| crystal | symmetry | system | theory | remark | result | measured |
|---|---|---|---|---|---|---|
| SnSc3CN | #164 | - | r²SCAN | - | ε1 at 633 nm 0.91; imaginary part of the dielectric function at 633 nm 14 | - |
| Al4RhNi3 | #123 | - | r²SCAN | - | B0 186 GPa | - |
| U2P3O12 | #9 | - | r2SCAN+U | - | number of electrons in occupied 2p states per O atom 4.8; oxygen 2p band centre (filled states only, valence band top at zero) -4.69 eV | - |
| InCu3 | #221 | on the lattice of Cu3Al | DFT-LDA | - | density of states within about 0.2 eV of the Fermi energy 0.246 states/eV per atom; mean carrier speed at the Fermi energy 12.62 10⁵ m/s | - |
| Rb3ClF2 | #71 | - | r2SCAN+rVV10 | - | hole effective mass along the a axis 1.1 m_e; hole effective mass along b 11 m_e | - |
| AuSb | #8 | - | r²SCAN | - | width of the hyperbolic region 0.00 eV; mean imaginary part of the interband dielectric function from 800 to 2500 nm 87 | - |
| CoGe2 (cobalt digermanide) | #64 | +2% uniaxial strain along [100] | r²SCAN | - | length of lattice vector a 11.00 Å; length of lattice vector b 5.570 Å; cell parameter along the c axis 5.576 Å; crystal density 7.937 g cm⁻³; average nearest-neighbour interatomic distance 2.453 Å; shortest Co–neighbor distance in the first coordination shell 2.450 Å | unstrained CoGe2 (face-centered orthorhombic): density 7.5 g/cm³ |
| C15H8OCl4 | #1 | - | r2SCAN+rVV10 | - | ΔE_hull 252 meV per atom; atomization energy per atom 5.17 eV atom⁻¹; crystal density 1.73 g cm⁻³ | - |
| Ba4Sb2O9 | #176 | - | r²SCAN | - | number of electrons in occupied 5p states per Ba atom 5.9; barium 5p band centre (filled states only, valence band top at zero) -10.47 eV; number of electrons in occupied 5s states per Sb atom 0.7; antimony 5s band centre (filled states only, valence band top at zero) -6.83 eV; number of electrons in occupied 5p states per Sb atom 1.1; antimony 5p band centre (filled states only, valence band top at zero) -3.57 eV | - |
| Sc4GeC2As | #187 | - | r²SCAN | - | single-crystal elastic constant C11 202 GPa; single-crystal elastic constant C12 76.2 GPa; single-crystal elastic constant C13 54.0 GPa; single-crystal elastic constant C33 243 GPa; single-crystal elastic constant C44 76.9 GPa | - |
| HgTe3(2 2 1) slab | #229 | - | r2SCAN+rVV10 | - | specific surface energy 0.39 J/m2 | - |
| Al2SrP2 | #194 | neutral P vacancy defect, 40-atom cell | r²SCAN | - | mean radial displacement of the defect's first coordination shell (positive outward) -0.048 Å; largest host-atom relaxation distance 0.058 Å | - |
| Pd2Sr3 | #148 | - | r²SCAN | - | heat of formation -0.54 eV atom⁻¹ | - |
| AlCo2Ti | #44 | - | PBEsol+DMFT | - | maximum PM-phase persistent d-shell moment 0.161 μB; maximum instantaneous local moment of a d shell 1.623 μB; QP mass enhancement 1.316 | - |
| bcc niobium(110) grown on rhombohedral lithium tantalate (11-20) | - | - | r2SCAN+rVV10 | - | shortest interatomic distance across the interface 2.08 Å; interfacial dipole shift 0.570 eV | - |
| ZnCd2S3 | #44 | n-type carriers | r2SCAN + SOC | - | thermoelectric power (TEP) at room temperature with doping of 1e+18 per cubic centimetre -268 μV/K; thermoelectric power (TEP) at room temperature with doping of 1e+19 per cubic centimetre -103 μV/K; thermoelectric power (TEP) at room temperature with doping of 1e+20 per cubic centimetre -28 μV/K | - |
| Al3Fe5Ca8O20 | #1 | - | r2SCAN+U | - | density of states effective mass for electrons 20 m_e; effective density of states at the conduction band edge at room temperature 2.3e+21 cm^-3; energy difference from the first conduction band to the next with the same spin 0.01 eV; hole eff. mass 2.8 m_e; valence-band density-of-states effective mass 5.6 m_e; effective density of states in the valence band at room temperature 3.3e+20 cm^-3 | - |
| IrRu4Ti5 | #123 | - | r²SCAN | - | heat of formation -0.85 eV atom⁻¹ | - |
| ordered In0.5Ga0.5N | #166 | -0.8% biaxial strain in the (10-10) plane | HSE | - | theoretical lowest direct bandgap 1.878 eV | In0.5Ga0.5N (alloy, wurtzite, P63mc): band gap 1.75 eV (film, 295 K, optical absorption) |
| Bi2AuSb | #166 | - | optB86b-vdW | - | density of states within about 0.4 eV of the Fermi energy 0.470 states/eV per atom | - |
| CuY2KS4 | #63 | - | HSE | - | theoretical energy gap 1.94 eV | - |
| Sn2Co2Ca2C | #12 | - | r²SCAN | - | B0 72 GPa | - |
| ScKHBP2O9 | #2 | - | r²SCAN | - | single-crystal elastic constant C24 -12.5 GPa; single-crystal elastic constant C25 7.3 GPa; single-crystal elastic constant C26 -7.6 GPa; single-crystal elastic constant C34 -20.4 GPa; single-crystal elastic constant C35 6.8 GPa; single-crystal elastic constant C36 -10.1 GPa | - |
| Nd2Ir2O7 (neodymium iridate) | #36 | - | r²SCAN | 4f moments left out; the magnetic order is undecided | maximum local magnetic moment 0.44 μB; μ0M 0.14 T; magnitude of the spin polarisation P at the Fermi energy 46 %; energy of the lowest non-ferromagnetic order relative to the ferromagnetic state -1 meV per magnetic atom | Nd2Ir2O7 (pyrochlore, Fd-3m): ordered moment 2.4 μB (powder, for Nd, neutron scattering) |
| Au11CaSi | #12 | - | r²SCAN | - | heat of formation -0.18 eV atom⁻¹ | - |
| Ni4FeS4 | I-42m | - | r2SCAN + SOC | - | m_orb(S) for M ∥ c -0.003 μB; mL(S) with spins along the a direction -0.003 μB | - |
| antifluorite lithium selenide | #225 | - | r²SCAN | - | rigidity modulus 28.5 GPa; Young's modulus E 67.4 GPa; Poisson ratio 0.18; crystal density 2.88 g cm⁻³; bulk modulus 35.3 GPa; universal elastic anisotropy (AU) 0.03 | density 2.83 g/cm³ (fluorite, X-ray) |
| MoIn2S2 | #166 | - | r²SCAN | - | Fermi velocity (RMS average) 8.21 10⁵ m/s; plasma frequency along the a axis 6.11 eV; b-axis plasma frequency 6.11 eV; plasma frequency ωp along c 1.29 eV; mean in-plane plasma energy ħω_p from r²SCAN 6.11 eV | - |
| Zr2PdBe2 | P4/mbm | - | r²SCAN | - | plasma energy 3.31 eV; rms band velocity at the Fermi level 3.23 ×10⁵ m/s; product of electrical resistivity ρ and carrier mean free path λ 15.7 ×10⁻¹⁶ Ω m²; lowest plasma frequency ωp 2.22 eV; highest plasma frequency ωp in any direction 4.81 eV; ρλ product along the best axis 7.54 ×10⁻¹⁶ Ω m² | - |
| Mo8WTa3 | #71 | - | r²SCAN | - | ε″ (interband, 3 eV) 25; ε″ (interband, 5 eV) 21 | - |
| tetragonal zirconia | - | vanadium at the Zr position | r2SCAN with HSE06 band edges | further charges may be stable | emission FWHM at room temperature for hole capture in charge state 0 0.69 eV | - |
| Pt4CuZn3 | I4/mmm | - | r²SCAN | metallic, and in good metals electrons carry most of the heat | Pugh's ductility index (B/G) 3.04; vl 4.32 km/s; speed of sound (transverse waves) 2.07 km/s; mean sound velocity vm 2.32 km/s; Debye temperature (ΘD) 287 K; theoretical minimum κL 0.81 W/(m·K) | - |